First-principles data

Hf<sub>3</sub>ScB<sub>8</sub> (space group P6/mmm, no. 191); PBEsol; coefficient of linear expansion at 300 K averaged over the three principal axes 4.839 10⁻⁶/K; thermodynamic Grüneisen parameter γ<sub>th</sub> at 300 K 1.333; constant-pressure heat capacity at 300 K 192.2 J/(mol K); standard entropy at 298.15 K 155.9 J/(mol K)
Zr<sub>2</sub>PN (space group P6<sub>3</sub>/mmc, no. 194); PET-OMAD, quasi-harmonic to first order, at constant pressure (on a structure that the potential relaxed and DFT didn't); C<sub>p</sub> at 300 K (MLIP) 85.6 J/(mol K)
B2 LuMg (space group Pm-3m); PBEsol; coefficient of linear expansion at 300 K averaged over the three principal axes 14.35 10⁻⁶/K; thermodynamic Grüneisen parameter γ<sub>th</sub> at 300 K 1.246; constant-pressure heat capacity at 300 K 49.76 J/(mol K); standard entropy at 298.15 K 80.52 J/(mol K)
LaLuO<sub>3</sub> (space group Pnma, no. 62); PBEsol, harmonic, at constant volume; isochoric heat capacity at T = 298 K from harmonic lattice dynamics (DFT-PBEsol) 105.5 J/(mol K)
LiIr (space group P-6m2, no. 187); PET-OMAD-S (machine-learned potential); lowest zone-center optical phonon frequency (negative if imaginary) 189.9 1/cm; coefficient of linear expansion at 300 K averaged over the three principal axes 12.27 10⁻⁶/K; in-plane (⊥ c) coefficient of linear thermal expansion at 300 K 5.545 10⁻⁶/K; linear thermal expansion coefficient parallel to the c axis at 300 K 25.71 10⁻⁶/K; thermodynamic Grüneisen parameter γ<sub>th</sub> at 300 K 1.791; constant-pressure heat capacity at 300 K 44.20 J/(mol K)
ErAu<sub>4</sub> (space group I4/m, no. 87); PBEsol, harmonic, at constant volume; isochoric heat capacity at T = 298 K from harmonic lattice dynamics (DFT-PBEsol) 122.5 J/(mol K)
AlN; PET-OMAD-S (machine-learned potential); coefficient of linear expansion at 300 K averaged over the three principal axes 3.360 10⁻⁶/K; thermodynamic Grüneisen parameter γ<sub>th</sub> at 300 K 0.800; constant-pressure heat capacity at 300 K 30.80 J/(mol K); standard entropy at 298.15 K 21.12 J/(mol K) [observed: linear thermal expansion coefficient 4.3 10⁻⁶/K (wurtzite, ceramic, 293 to 473 K, hot-pressed), heat capacity 30.6 J/(mol K) (ceramic), standard entropy 20 J/(mol K) (hexagonal, 298.15 K)]
CsCuSe (space group Cmcm, no. 63), element: Cs; PET-MAD, harmonic (on a structure that the potential relaxed and DFT didn't); MLIP ratio of the top to the bottom of the first phonon gap (1 if gapless) 1.67; vibrational zero-point energy calculated with a machine learning force field 19.7 meV per atom; vibrational entropy at 298 K by a learned potential 146.4 J/(mol K); harmonic heat capacity at 298 K by a learned potential 72.3 J/(mol K); Cs phonon band center (MLIP) 55 1/cm; MLIP-predicted per-axis RMS thermal displacement of Cs atoms at 298 K 0.179 Å
Ni<sub>3</sub>MnO<sub>4</sub> (space group R-3m, no. 166); a learned potential, quasi-harmonic to first order, at constant pressure, on a structure that the potential relaxed and DFT didn't; C<sub>p</sub> at 300 K (MLIP) 166.4 J/(mol K)
YCo3B2 (space group P6/mmm), double counting: fixed, kelvin: 600; PBEsol+DMFT at 600 K with a fixed double counting, paramagnetic; PM-state E<sub>gap</sub> (DMFT) 0.0 eV; correlation-induced mass enhancement calculated with DMFT 1.3; linear specific-heat coefficient γ (DMFT, per f.u.) 9.4 mJ/(mol K²); largest persistent on-site moment along one axis in the paramagnetic DMFT solution 0.2 Bohr magnetons; largest unscreened (instantaneous) local moment along one axis within DMFT 1.42 Bohr magnetons [observed: YCo3B2 (P6/mmm): band gap 0 eV (a metal, no gap), Sommerfeld coefficient 13.92 mJ/(mol K²) (specific heat)]
ZrGe (space group Fm-3m, no. 225), element: Ge; PBEsol, harmonic, at constant volume; isochoric heat capacity at T = 298 K from harmonic lattice dynamics (DFT-PBEsol) 46.6 J/(mol K)
ThCl2F2 (space group C2/m); PET-MAD, harmonic, on a structure that the potential relaxed and DFT didn't; MLIP ratio of the top to the bottom of the first phonon gap (1 if gapless) 1; vibrational zero-point energy calculated with a machine learning force field 38.1 meV per atom; vibrational entropy at 298 K by a learned potential 155.5 J/(mol K)
spinel ZnCo<sub>2</sub>O<sub>4</sub>; PBEsol, harmonic; PBEsol first phonon gap edge ratio (upper/lower, 1 if gapless) 1; phonon zero-point energy (ZPE) with the PBEsol functional 78.9 meV per atom; phonon entropy at 298 K calculated with the PBEsol functional 100.8 J/(mol K); isochoric heat capacity at T = 298 K from harmonic lattice dynamics (DFT-PBEsol) 122.5 J/(mol K)
BaAg<sub>4</sub>PbS<sub>4</sub> (space group P-3m1, no. 164), element: Ag; harmonic phonons (PBEsol, with r²SCAN's Born charges); PBEsol first phonon gap edge ratio (upper/lower, 1 if gapless) 1; phonon zero-point energy (ZPE) with the PBEsol functional 22.8 meV per atom; phonon entropy at 298 K calculated with the PBEsol functional 439 J/(mol K); isochoric heat capacity at T = 298 K from harmonic lattice dynamics (DFT-PBEsol) 240 J/(mol K); PBEsol silver phonon band center 66 1/cm; Ag-sublattice mean force constant with the PBEsol functional 35 N/m
ZnHgS<sub>2</sub> (space group P-4m2, no. 115); PBEsol; coefficient of linear expansion at 300 K averaged over the three principal axes 5.339 10⁻⁶/K; thermodynamic Grüneisen parameter γ<sub>th</sub> at 300 K 0.641; constant-pressure heat capacity at 300 K 92.36 J/(mol K); standard entropy at 298.15 K 145.64 J/(mol K)
hexagonal Ag<sub>2</sub>O (space group P-3m1, no. 164); PET-OMAD-S (machine-learned potential); standard entropy at 298.15 K 105.06 J/(mol K) [observed: Ag2O (Pn-3m): standard entropy 121.3 J/(mol K) (298.15 K)]
LiBaPO4 (space group P31c); PBEsol, harmonic; PBEsol first phonon gap edge ratio (upper/lower, 1 if gapless) 1.36; phonon zero-point energy (ZPE) with the PBEsol functional 80.0 meV per atom; phonon entropy at 298 K calculated with the PBEsol functional 144.2 J/(mol K); isochoric heat capacity at T = 298 K from harmonic lattice dynamics (DFT-PBEsol) 121.8 J/(mol K)
Gd<sub>2</sub>CuCoO<sub>6</sub> (space group R-3, no. 148); PBEsol, harmonic, at constant volume; isochoric heat capacity at T = 298 K from harmonic lattice dynamics (DFT-PBEsol) 202 J/(mol K)
B1 CdO, 6 GPa; PBEsol; coefficient of linear expansion at 300 K averaged over the three principal axes 9.632 10⁻⁶/K; thermodynamic Grüneisen parameter γ<sub>th</sub> at 300 K 1.739; constant-pressure heat capacity at 300 K 44.62 J/(mol K); standard entropy at 298.15 K 54.26 J/(mol K) [observed: CdO (B1, Fm-3m) at ambient pressure: heat capacity 43.43 J/(mol K) (298 K); CdO (Fm-3m) at ambient pressure: linear thermal expansion coefficient 14.33 10⁻⁶/K (305 to 1005 K), standard entropy 54.8 J/(mol K) (298.15 K, evaluated compilation)]
D022 VAl<sub>3</sub> (space group I4/mmm, no. 139); PBEsol; coefficient of linear expansion at 300 K averaged over the three principal axes 10.01 10⁻⁶/K; thermodynamic Grüneisen parameter γ<sub>th</sub> at 300 K 1.539; constant-pressure heat capacity at 300 K 87.64 J/(mol K); standard entropy at 298.15 K 83.28 J/(mol K)
BaHfN<sub>2</sub> (space group P4/nmm, no. 129); PBEsol, quasi-harmonic to first order, at constant pressure, with the electrons' part, if any; constant-pressure heat capacity at 300 K calculated with PBEsol 82.8 J/(mol K)
BaPtIn (space group P4/nmm, no. 129); PET-MAD, harmonic (on a structure that the potential relaxed and DFT didn't); MLIP ratio of the top to the bottom of the first phonon gap (1 if gapless) 1; vibrational zero-point energy calculated with a machine learning force field 16.9 meV per atom; vibrational entropy at 298 K by a learned potential 144.6 J/(mol K); harmonic heat capacity at 298 K by a learned potential 73.5 J/(mol K)
BAlSb<sub>2</sub> (space group R3m, no. 160); PET-OMAD-S (machine-learned potential); lowest zone-center optical phonon frequency (negative if imaginary) 68.67 1/cm; coefficient of linear expansion at 300 K averaged over the three principal axes 3.682 10⁻⁶/K; in-plane (⊥ c) coefficient of linear thermal expansion at 300 K -4.320 10⁻⁶/K; linear thermal expansion coefficient parallel to the c axis at 300 K 19.69 10⁻⁶/K; thermodynamic Grüneisen parameter γ<sub>th</sub> at 300 K 0.462; constant-pressure heat capacity at 300 K 85.72 J/(mol K)
ZrAl (space group P-6m2); PBEsol, harmonic, at constant volume; isochoric heat capacity at T = 298 K from harmonic lattice dynamics (DFT-PBEsol) 45.6 J/(mol K)